DFT results

compound, space group, system, method, volume per atom [Å³/atom], measured
lanthanum rhodium arsenide (LaRhAs), I4_1md, -0.75% equibiaxial strain in (001), PET-OMat-S (machine-learned potential), 22, unstrained LaRhAs (I41md): volume 21.84 Å³/atom (diffraction)
calcium nickel germanide (Ca4Ni4Ge3), Cmcm, -, r2SCAN, 19, -